Computed values

Formula  Space group  Case  lab value  Functional  Remark  Result
Pt-Cu compound Pt5Cu  P-6m2, hexagonal  -  -  EAM (force field)  -  lowest Γ-point phonon frequency excluding acoustic modes (imaginary reported as negative) 31.79 1/cm
AgPbBi3Te3 (silver lead bismuth telluride)  Pm-3m, cubic  -  -  r²SCAN+rVV10  -  D_calc 8.79 g/cc; ΔE vs. competing phases 196 meV atom⁻¹; atomization energy per atom 2.72 eV per atom; Fermi-level density of states 0.419 per eV per atom
SrCu5  F-43m  on the lattice of SrAu5  -  DFT-PBEsol  -  lowest Γ-point phonon frequency excluding acoustic modes (imaginary reported as negative) -62.42 1/cm
CrSn(PO4)2  P2_1/m, monoclinic  -  -  r²SCAN+U  -  EFG V_zz (Cr) 5.42 ×10²¹ V/m²; (V_xx − V_yy)/V_zz at the Cr site 0.08; magnitude of C_Q(Cr) 19.7 MHz; highest ν_NQR(Cr) 9.84 MHz; EFG V_zz (Sn) 9.91 ×10²¹ V/m²; (V_xx − V_yy)/V_zz at the Sn site 0.67
Ta3RuN  Cmcm  -  -  DFT-r2SCAN  -  magnitude of C_Q(N) 0.306 MHz; highest ν_NQR(N) 0.282 MHz
MgMnTe2  P-4m2  -  -  derived from displacements and Berry phases for the dielectric response (r²SCAN)  -  lowest polar transverse optical phonon frequency ω_TO 182 1/cm
Mg2MnHfO6 (magnesium manganese hafnium oxide)  R3, rhombohedral  -  -  r²SCAN with spin–orbit coupling  -  magnetocrystalline anisotropy constant -0.015 MJ/m³; magnetic anisotropy ΔE -0.010 meV per magnetic atom; spin-only saturation magnetization μ₀M_s 0.34 T
SrTiRuO6 (strontium titanium ruthenium oxide)  P2, monoclinic  -  -  DFT-r2SCAN  -  Bader partial charge averaged over Sr sites 1.71 e; Bader partial charge averaged over Ti sites 2.32 e; Bader partial charge averaged over Ru sites 2.27 e; Bader partial charge averaged over O sites -1.05 e
C7H8S  P2_1, monoclinic  -  -  DFT (LDA)  -  reciprocal of the direction-averaged inverse hole effective mass 5.459 m_0
Ba2SnTaO6 (barium tin tantalum oxide)  I4/m, tetragonal  -  -  DFT-r2SCAN  -  partial DOS of Ba 5d states at E_F per eV and Ba atom 0.016; partial DOS of Sn 5s states at E_F per eV and Sn atom 0.85; partial DOS of Sn 5p states at E_F per eV and Sn atom 0.018; partial DOS of Ta 5d states at E_F per eV and Ta atom 0.16; partial DOS of O 2p states at E_F per eV and O atom 0.12
Mg2CdO3 (magnesium cadmium oxide)  P-3m1, trigonal  -  -  DFT-r2SCAN  -  r2SCAN-calculated ε_inf 3.78
P-31m SrSb2O6(10-11) deposited on F-43m BN(110)  -  -  -  r²SCAN+rVV10  -  work of separation 1.64 J m⁻²; shortest nearest-neighbor distance across the interface 1.51 Å; interfacial dipole energy -1.48 eV
Ti6ZnIn3  P21/m  -  -  DFT-r2SCAN  -  cell volume per atom 18.2 Å^3/atom
P4_12_12 Ti5Si4(101) deposited on P6_3/mmc C(0001)  -  -  -  r²SCAN+rVV10  -  work of separation 0.41 J m⁻²; shortest nearest-neighbor distance across the interface 2.37 Å; contact potential 0.17 eV
SrEr2O4  Pnma  -  -  DFT-r2SCAN  -  n(Er 5d) per atom summed over filled states 1.3; occupied Er 5d band center relative to the valence band maximum -2.09 eV; n(O 2p) per atom summed over filled states 5.0; occupied O 2p band center relative to the valence band maximum -1.46 eV
SrNiC2  Amm2  holes  -  r²SCAN with spin–orbit coupling  The undoped crystal's own electrons and holes change the coefficient by 10 μV/K or more up to 10¹⁹ per cm³ at 300 K, up to 10²⁰ at 600 K and up to 10²¹ at 900 K, and the second set's often at heavier doping and lower temperature too. Those values, of which some even have their sign reversed, hang on the gap, and on giving electrons and holes the same relaxation time. r2SCAN usually makes a gap too narrow. HSE06 gives these bands a gap of 0.51 eV  S (900 K, doping 1e+18 cm⁻³) -40 uV/K; S (900 K, doping 1e+19 cm⁻³) -34 uV/K; S (900 K, doping 1e+20 cm⁻³) 29 uV/K; S (900 K, doping 1e+21 cm⁻³) 153 uV/K
Ba2Pd3CuSb4 (barium palladium copper antimonide)  P-4m2, tetragonal  -  -  DFT-r2SCAN  -  EFG V_zz (Ba) 2.36 ×10²¹ V/m²; (V_xx − V_yy)/V_zz at the Ba site 0.87; magnitude of C_Q(Ba) 13.5 MHz; highest ν_NQR(Ba) 7.53 MHz; EFG V_zz (Cu) -0.04 ×10²¹ V/m²
Lu2WO6  P2/c  (001) surface, ending in half a plane of Lu over 2 O  -  DFT-r2SCAN  -  vertical relaxation of surface lutetium (negative towards the centre of the slab) -0.23 Å
gamma-MnO2(0 0 1) surface  C2/m, monoclinic  O termination above Mn, from the bulk band edges  -  r²SCAN+U  -  surface ionization energy 7.78 eV
Y3NiZn3Ge2 (yttrium nickel zinc germanide)  P-62m, hexagonal  -  -  DFT-r2SCAN  -  EFG V_zz (Zn) -4.99 ×10²¹ V/m²; (V_xx − V_yy)/V_zz at the Zn site 0.27; magnitude of C_Q(Zn) 14.7 MHz; highest ν_NQR(Zn) 4.35 MHz; EFG V_zz (Ge) -10.2 ×10²¹ V/m²; (V_xx − V_yy)/V_zz at the Ge site 0.00
Mn-Cu-Ga compound MnCu2Ga  F-43m, cubic  -  -  PBEsol+DMFT  -  max. long-lived d moment (PM state) 3.167 Bohr magnetons; highest instantaneous on-site magnetic moment of the d electrons 3.377 Bohr magnetons
BaSm2PtO5  P4/mbm  at 300 K  -  DFT-r2SCAN  -  frequency below which phonons contribute 50% of κ_L in 100 nm grains 79 1/cm; frequency below which phonons contribute 90% of κ_L in 100 nm grains 338 1/cm
cubic perovskite CsCdF3  Pm-3m  electrons  -  r²SCAN with spin–orbit coupling  -  maximum S²σ/τ at room temperature 2.7 ×10¹⁰ W/(m K² s); maximum S²σ/τ at 600 K 7.6 ×10¹⁰ W/(m K² s); maximum S²σ/τ at 900 K 14 ×10¹⁰ W/(m K² s)
LaAcAl2O6  Fm-3m  (211) surface  -  DFT-r2SCAN  -  specific surface energy 1.55 J m⁻²
10H-SiC  P3m1, trigonal  vanadium-for-Si substitution, 1c site (2/3, 1/3, 0.7)  SiC (6H, P63mc): defect level above the valence band 1.6 eV (single crystal, for V, donor, quasi-cubic Si sites, photo-ESR), defect level below the conduction band 1.35 eV (for V, donor), defect level above the valence band 2.4 eV (for V, acceptor), defect level below the conduction band 0.66 eV (for V, acceptor, Hall effect)  r²SCAN with HSE06 band edges  -  charge-state transition level (+1/0) referenced to the VBM 1.50 eV; charge-state transition level (+1/0) under the CBM 1.40 eV; charge-state transition level (0/−1) referenced to the VBM 2.40 eV; charge-state transition level (0/−1) under the CBM 0.50 eV
CClN  I4mm, tetragonal  at 1.5 GPa  CClN (Pmmn) at ambient pressure: volume 21.63 Å³/atom (diffraction)  PET-OMat-S+D3(BJ) (machine-learned potential)  -  cell volume per atom 19.9 Å^3/atom
Cs3NpO4(OH)2·3H2O(1 1 1) surface  C2/c, monoclinic  H (out of OH) termination above O (out of OH), H (out of OH), CsH, H, O (out of OH) and OH, from the bulk band edges  -  DFT-r2SCAN  -  surface electron affinity χ 2.99 eV
TaB2 (tantalum boride)  R-3m, rhombohedral  -  -  isotropic Eliashberg theory in r²SCAN  -  T_c obtained from the isotropic Eliashberg equations with the r²SCAN functional 3.3 K
LaLuO3  R-3  electrons  -  HSE06 with spin–orbit coupling  -  S (600 K, doping 1e+18 cm⁻³) -528 uV/K; S (600 K, doping 1e+19 cm⁻³) -334 uV/K; S (600 K, doping 1e+20 cm⁻³) -166 uV/K; S (600 K, doping 1e+21 cm⁻³) -99 uV/K
Cd5OS4  I-4m2  -  -  DFT-r2SCAN  -  density of states effective mass for electrons 0.15 m_0; conduction band effective density of states N_c at room temperature 1.4e+18 per cm³; CB1–CB2 separation 1.94 eV; effective mass of a hole (m*_h) 1.6 m_0; DOS effective mass m*_DOS (holes) 4.2 m_0; valence band effective density of states N_v at room temperature 2.2e+20 per cm³
NbTe5 (niobium telluride)  Cmcm, orthorhombic  Te_Nb^× defect, niobium-rich, 36 atoms/cell  -  SevenNet-l3i5 (machine-learned potential)  doubtful: it includes the strain energy of another functional's geometry  ΔE_f 3.21 eV
Cu2CdSiS2Te2  C2, monoclinic  +2% strain along the [001] axis, no transverse cell relaxation  -  DFT-HSE06  -  calculated minimum vertical band gap 1.568 eV; strain energy E_s 2.415 meV atom⁻¹; uniaxial tensile stress (negative in compression) 1.627 GPa